Formula; Symmetry; System; Theory; Remark; Result; experiment
TaRhIrGa; I-4m2; -; DFT-r2SCAN; -; "unscreened plasma energy of free electrons 2.72 eV; least unscreened plasma energy over polarisations 1.80 eV; lowest plasmon 20.64 eV; sunlight absorbed by an opaque piece 47 %; daylight through a 10 nm film 18 %; width of hyperbolic range 0.00 eV"; -
C7H7NO6Zn; C2/c; -; r²SCAN+rVV10; without LO-TO splitting; top optical phonon 3400 cm⁻¹; -
ZnIr₂Te₄; Fd-3m; -; r²SCAN+rVV10; -; net moment 0.00 μB per atom; -
UPt₂Ge₂; P4/nmm; -; DFT-PBEsol; -; "density of states within about 0.2 eV of the Fermi level 1.889 states/eV per atom; spin polarisation near the Fermi level 72.65 %; largest spin moment on one atom 2.079 μB"; -
Fe₃VSe₄; P-4; -; DFT-r2SCAN; -; "mean phonon frequency (Fe) 181 cm-1; mean phonon frequency (V) 268 cm-1; mean phonon frequency (Se) 158 cm-1"; -
GdPoAt; Pmmn; -; r²SCAN+rVV10 shifted to the HSE06 gap; -; "theoretical onset above band gap 0.43 eV; onset of direct absorption at 10 per μm 2.43 eV; direct absorption at 589 nm 1.7 per μm; efficiency of an ideal solar cell 0.5 μm thick by direct absorption 16.9 %"; -
C₇H₉NO; P2₁/c; -; r²SCAN+rVV10; -; "energy above hull 129 meV/atom; cohesive energy 4.80 eV/atom; density 1.27 g/cm³"; -
rocksalt YAs; -; -; revTPSS; -; volume 24.3 Å³ per atom; volume = 24.21 Å³/atom (diffraction)
Au2PtAl; P4mm; -; DFT-r2SCAN; -; "interband ε2 (0.5 eV) 81; interband ε2 (0.75 eV) 38; interband ε2 (1 eV) 35; interband ε2 (1.25 eV) 30; interband ε2 (1.5 eV) 20; interband ε2 (2 eV) 9.0"; -
Ba₂NiPtRu₂Ge₄; P-4m2; biaxially strained by +2.25% in the (001) plane; DFT-r2SCAN; doubtful; energy relative to the unstrained cell 8.545 meV/atom; -
AuCd₃; P-3c1; -; r²SCAN+rVV10; -; "density 10.89 g/cm³; cohesive energy 2.11 eV/atom; states at Fermi level 0.218 per eV per atom"; AuCd3 (Cu3P type, P63cm): density = 10.88 g/cm³ (X-ray density, X-ray diffraction)
SrMgUO₅; C2/c; -; DFT-r2SCAN; -; "field gradient Vzz (Sr) 12.9 ×10²¹ V/m²; field gradient's asymmetry (Sr) 0.29; quadrupole coupling size (Sr) 95.2 MHz; highest NQR line (Sr) 15.8 MHz; field gradient Vzz (Mg) 1.20 ×10²¹ V/m²; field gradient's asymmetry (Mg) 0.29"; -
SrBiPuO₆; P-31c; -; r²SCAN+U; -; "quadrupole coupling size (Bi) 32.2 MHz; highest NQR line (Bi) 5.37 MHz; field gradient Vzz (O) 4.55 ×10²¹ V/m²; field gradient's asymmetry (O) 0.82; quadrupole coupling size (O) 2.82 MHz; highest NQR line (O) 0.768 MHz"; -
TiNbGe; I4/mmm; -; DFT-r2SCAN; -; "unscreened plasma energy of free electrons 4.22 eV; least unscreened plasma energy over polarisations 3.59 eV; lowest plasmon 18.23 eV; plasmonic quality −ε1/ε2 at 633 nm 0.19; sunlight absorbed by an opaque piece 41 %; daylight through a 10 nm film 25 %"; -
C₉H₆FNO₃Te; P-1; -; r²SCAN+D3(BJ)-ATM; -; "lowest optical phonon at the zone centre (negative if imaginary) 37.56 cm⁻¹; mean electronic relative permittivity 3.051; long-wavelength refractive index (mean over directions) 1.747"; -
BaAu₃Bi; C2/m; -; r²SCAN+rVV10; -; "electrons per atom (filled shells, Ba 5p) 6.0; band centre from the Fermi level (filled shells, Ba 5p) -13.62 eV; electrons per atom (filled shells, Au 5d) 9.8; band centre from the Fermi level (filled shells, Au 5d) -4.22 eV; electrons per atom (filled shells, Bi 6s) 1.9; band centre from the Fermi level (filled shells, Bi 6s) -10.89 eV"; -
Na2LiPSe4; I-4; (100) surface, 14.2 Å film; PBEsol+D3(BJ); -; surface electron affinity 4.01 eV; -
C₇H₉Cl₄Hg₂NO; P-1; -; r²SCAN+rVV10; -; "bulk over shear modulus 3.34; longitudinal sound speed 2.56 km/s; transverse sound speed 1.18 km/s; mean sound speed 1.33 km/s; Debye temperature 167 K; minimum lattice thermal conductivity 0.49 W/(m K)"; -
Ti3ZnN; P63/mmc; -; DFT-r2SCAN; -; "reflectance (450 nm) 51 %; reflectance (550 nm) 57 %; reflectance (633 nm) 55 %; reflectance (650 nm) 55 %"; -
crystalline HfTiN₂/a-ZrO₂ stack, with 2 interfacial O atoms per nm²; -; -; DFT-r2SCAN; "a learned potential made the glass; this method failed its lab check"; effective work function 3.986 eV; -
TiMoC₂; R3m; -; DFT-r2SCAN; -; volume 10.3 Å³ per atom; -
TiGeO₄; Cmmm; neutral titanium vacancy, Ti-rich growth conditions; DFT-r2SCAN; -; change of net moment 0.0 μB; -
Mn₂Fe₄Ga₂C; P4/mmm; -; r²SCAN + spin-orbit coupling; -; spin magnetisation 1.77 T; -
ZrRh₄Si₂; Pnma; -; DFT-r2SCAN; -; states at the Fermi level 0.45 per eV per atom; -